Computed values

With mBEEF, we obtain for Th2As2Se [P-3m1] a volume of 27 Å³ per atom. Calculations on Cu2C [No. 166] with r²SCAN yield a volume of 12 Å³ per atom. With PET-MAD-S 1.6 (machine-learned potential), we obtain for chalcopyrite CuAlS2 [No. 122] (under an applied pressure of 8 GPa) a volume of 17 Å³ per atom. When CuAlS2 (I-42d) at ambient pressure is measured, the volume is 18.38 Å³/atom (diffraction). With MACE-MPA-0 (machine-learned potential), we obtain for Co3Ni2Cu2 [No. 12] a volume of 11 Å³ per atom. With r²SCAN, we obtain for HfCoIn [No. 63] a volume of 18 Å³ per atom. With PET-OMat-S (machine-learned potential), we obtain for zinc-blende Si0.5Ge0.5 a volume of 22 Å³ per atom. Calculations on Ba3SnTeS4 [No. 63] with r2SCAN+rVV10 yield a volume of 31 Å³ per atom. With MACE-MPA-0 (machine-learned potential), we obtain for In5AlP6 [No. 6] (+2.25% (010) biaxial strain) a volume of 26 Å³ per atom. With r²SCAN, we obtain for Zr2Ir5Al [Pbam] a volume of 16 Å³ per atom. With GGA-PBEsol, we obtain for Ga2Te3 [No. 9] a volume of 30 Å³ per atom. Calculations on Fe2NiIr [No. 47] with r²SCAN yield a volume of 13 Å³ per atom. Calculations on Y(CO3)F [P-62m] with r²SCAN yield a volume of 11 Å³ per atom. Calculations on L10 FePt [P4/mmm] with SevenNet-0 (machine-learned potential) yield a volume of 14 Å³ per atom. Experiment gives FePt (P4/mmm) a volume of 13.70 Å³/atom (diffraction). Calculations on Rb2SnO2 [No. 19] with HSE06+D3 yield a volume of 23 Å³ per atom. In experiments on it, the volume is 24.10 Å³/atom (diffraction). Calculations on NiGeTaO6 [No. 102] with r2SCAN+U yield a volume of 10 Å³ per atom. With r2SCAN+rVV10, we obtain for ordered SrSe0.25S0.75 [No. 221] a volume of 28 Å³ per atom. With r²SCAN, we obtain for InGa2Sn3 [No. 224] a volume of 26 Å³ per atom. Calculations on KAlSe2 [No. 140] with MACE-MPA-0 (machine-learned potential) yield a volume of 27 Å³ per atom. With r2SCAN+rVV10, we obtain for C13H17N3O4 [P-1] a volume of 9 Å³ per atom. Calculations on rhombohedral KNbO3 (+1% (10-10) biaxial strain) with PET-OMat-S (machine-learned potential) yield a volume of 14 Å³ per atom. Experimentally, unstrained KNbO3 (P4mm) has a volume of 12.98 Å³/atom (diffraction). Calculations on Ga4SnSb2Te [I-42m] with r2SCAN+rVV10 yield a volume of 29 Å³ per atom. Calculations on HfTi2Ni2Pd2As4 [Pm] with r²SCAN yield a volume of 16 Å³ per atom. With HSE, we obtain for SrRuCuZn [No. 160] a volume of 21 Å³ per atom. With Stillinger-Weber (force field), we obtain for Zn2STe [P3m1] (+1.2% biaxial strain in the (11-20) plane) a volume of 25 Å³ per atom. With rev-vdW-DF2, we obtain for Ac2SiBr2 [No. 164] a volume of 36 Å³ per atom. With r2SCAN+rVV10, we obtain for MgPdO3 [No. 148] a volume of 10 Å³ per atom. With r²SCAN, we obtain for ZrNiGa [No. 190] a volume of 16 Å³ per atom. With TM, we obtain for ordered Hf0.5Ti0.5O2 [No. 109] a volume of 12 Å³ per atom. Calculations on SnGe2C [No. 160] (under an applied pressure of 4 GPa) with HSEsol yield a volume of 18 Å³ per atom. Calculations on Fr3LiPb4 [No. 63] with r²SCAN yield a volume of 45 Å³ per atom. With GGA-PBEsol, we obtain for MgCu7S5Se3 [No. 156] a volume of 19 Å³ per atom. With r²SCAN, we obtain for Sn6C5Si5 [No. 156] a volume of 18 Å³ per atom.